DFT results

Y<sub>4</sub>C<sub>7</sub> in P2<sub>1</sub>/c, #14, P substitutional on C (P<sub>C</sub>), 4e position (0.21, 0.12, 0.95), grown under conditions most conducive to this defect; r2SCAN with HSE06 band edges; defect formation energy at the valence band maximum (q = +1) -0.58 eV; defect formation energy at the valence band maximum (q = 0) 0.59 eV
SrB<sub>5</sub>O<sub>7</sub>F<sub>3</sub> in Cmc2<sub>1</sub>, #36, absolute temperature 300 K; r2SCAN; v<sub>median</sub> of heat-carrying phonons 2.4 km s⁻¹
Pd<sub>6</sub>TiSr in P4/mmm, #123; r2SCAN; real dielectric function ε<sub>1</sub>(633 nm) -5.6; ε″(633 nm) 31
Ga<sub>3</sub>AuMg<sub>3</sub>Ge<sub>2</sub> in P-62m, #189; r2SCAN; principal component of the electric field gradient at the magnesium site -0.44 ×10²¹ V/m²; asymmetry parameter of the electric field gradient at Mg 0.00; absolute value of eQV_zz/h at the magnesium nucleus 2.12 MHz; highest NQR transition frequency for Mg 0.637 MHz; principal component of the electric field gradient at the gallium site -2.71 ×10²¹ V/m²; asymmetry parameter of the electric field gradient at Ga 0.52
FeCo6Rh in Amm2; r2SCAN; mean atomic volume 11.5 Å3/atom
Ni2In-type GaPtMn; HSE06+D3; net spin moment 1.42 μ_B/atom [experiment: saturation moment per atom = 1.05 μB (Ni2In type, powder, magnetometry)]
AlAcO<sub>3</sub> in Pm-3m, #221, (211) facet; r2SCAN; surface energy per unit area 1.55 J/m²
Ni3(AsO4)2 in Cmce; r2SCAN+U; m<sub>h</sub>* along a 1.4 m0; m<sub>h</sub>* (∥ b) 2.7 m0; c-axis hole effective mass 8.9 m0
Ni<sub>2</sub>HfSi<sub>2</sub> in I4/mmm, #139; r2SCAN; ω<sub>p</sub> 5.52 eV; square root of the mean-square Fermi velocity 5.79 ×10⁵ m/s; resistivity–mean free path product (ρλ) 9.72 ×10⁻¹⁶ Ω m²; ω<sub>p</sub>,min 4.80 eV; plasma frequency along the direction where it is highest 6.73 eV; product of bulk resistivity and mean free path (ρ<sub>0λ</sub>) along the optimal axis 7.16 ×10⁻¹⁶ Ω m²
PtNi<sub>3</sub>Co<sub>4</sub> in P4/mmm, #123; r2SCAN; net spin moment 1.29 μ_B/atom
Y4ScAg3 in Pmmm; r2SCAN; average net Bader charge per Y atom 1.36 e; average net Bader charge per Sc atom 0.08 e; average net Bader charge per Ag atom -1.84 e
NH4ScAs2O7 in P21/c, Si on As's site, site 4e at 0.13 0.59 0.83; r2SCAN with HSE06 band edges (remark: The perfect crystal gains by a distortion that a defect or a carrier set off in another calculation, so it is probably unstable at 0 K, and these numbers are for the undistorted form); ZPL (e⁻ capture at q = 0) 4.32 eV; Franck-Condon shift d<sub>FC</sub> for capture of an electron by a center of charge 0 1.26 eV; mean phonon energy E<sub>ph</sub> for capture of an electron by the 0 charge state 77 meV; classical electron capture barrier for charge state 0 1.85 eV; peak emission energy E<sub>em</sub> for electron capture at charge 0 (if radiative) 3.05 eV; emission linewidth at 300 K for electron capture by the 0 charge state 0.77 eV